First-principles data

DFT (LDA) run on Ti6CSb2 (Fm-3m) finished: density of electronic states g(E) within roughly 0.2 eV on either side of the Fermi level = 1.040 states/eV per atom
DFT (r2SCAN) run on SrPdCuGe2 (I-4m2), P = 8 GPa finished: density of electronic states g(E) within roughly 0.2 eV on either side of the Fermi level = 0.431 states/eV per atom
vdW-DF3-opt1 run on W7Ni (I4/mmm) (remark: doubtful: the average over energy may be far from the value at the Fermi level itself, and can even change the other way) finished: density of electronic states g(E) within roughly 0.2 eV on either side of the Fermi level = 0.698 states/eV per atom
TM run on Ta2Ru4CuNi (P4/mmm) finished: density of electronic states g(E) within roughly 0.2 eV on either side of the Fermi level = 0.760 states/eV per atom
DFT-PBEsol run on Rh2CoSb (I4/mmm) finished: density of electronic states g(E) within roughly 0.2 eV on either side of the Fermi level = 0.559 states/eV per atom, mean Fermi velocity ⟨v_F⟩ = 3.723 10⁵ m/s, DOS spin polarization near E_F = -25.25 %, largest on-site spin moment = 1.576 μ_B, MAE (positive for easy axis) = 0.153 meV/atom, magnetocrystalline anisotropy constant K (K > 0 for an easy axis) = 1.730 MJ/m³; vs experiment: ordered moment 1.95 μB (single crystal, for Co, 25 K, XMCD sum rules)
DFT (LDA) run on Ba2AuCuAs2 (P-6m2), P = 6 GPa finished: density of electronic states g(E) within roughly 0.2 eV on either side of the Fermi level = 0.108 states/eV per atom
rMS-RPBEl run on IrTi7 (Fm-3m) (remark: doubtful: the average over energy may be far from the value at the Fermi level itself, and can even change the other way) finished: density of electronic states g(E) within roughly 0.2 eV on either side of the Fermi level = 1.811 states/eV per atom
hybrid DFT (HSE06) run on Sc3Pt2Zn (P4/mmm) (remark: doubtful) finished: density of electronic states g(E) within roughly 0.2 eV on either side of the Fermi level = 0.375 states/eV per atom
DFT-PBEsol run on Ca2AgGa (P4/mmm) finished: density of electronic states g(E) within roughly 0.2 eV on either side of the Fermi level = 0.639 states/eV per atom, shear modulus (VRH average) = 22.59 GPa, polycrystalline Young's modulus (Hill) = 57.67 GPa, elastic constant C11 = 84.25 GPa, elastic constant C12 = 11.89 GPa, elastic constant C13 = 32.59 GPa
DFT (LDA) run on LaO2 (I4/mmm) finished: density of electronic states g(E) within roughly 0.2 eV on either side of the Fermi level = 0.372 states/eV per atom, mean Fermi velocity ⟨v_F⟩ = 5.656 10⁵ m/s
BEEF-vdW run on Cs2MnF2I4 (I4/mmm) finished: density of electronic states g(E) within roughly 0.2 eV on either side of the Fermi level = 0.194 states/eV per atom, DOS spin polarization near E_F = 31.61 %, largest on-site spin moment = 3.178 μ_B
r2SCAN+D3(BJ) run on hcp aluminum, +0.8% strain applied along the [0001] axis finished: density of electronic states g(E) within roughly 0.2 eV on either side of the Fermi level = 0.384 states/eV per atom, mean Fermi velocity ⟨v_F⟩ = 15.06 10⁵ m/s